RbCrF5 [Pmc2_1] was studied in r2SCAN+U, where its average volume per atom equals 15.4 Å³/atom.
Within DFT-LDA, C49 ZrSi2 is found to have an average volume per atom of 16.0 Å³/atom. As measured, it has a volume of 16.79 Å³/atom (diffraction).
Within r2SCAN+rVV10, MoMn3As3 [P2/m] is found to have an average volume per atom of 16.5 Å³/atom.
Y3TaO7 [C2221] was studied in hybrid DFT (HSE06), where its average volume per atom equals 13.3 Å³/atom. In experiments on it, the volume is 13.17 Å³/atom (diffraction).
Mo2SiP [Imm2] was studied in DFT (r2SCAN), where its average volume per atom equals 14.7 Å³/atom.
Within DFT (r2SCAN), Zr3Fe4Ge2Si2 [Immm] is found to have an average volume per atom of 15.2 Å³/atom.
Within r2SCAN+U, Gd2FeSbO7 [Imma] is found to have an average volume per atom of 12.5 Å³/atom.
Y2MnAuC [P4/mmm] was studied in DFT (r2SCAN), where its average volume per atom equals 19.1 Å³/atom.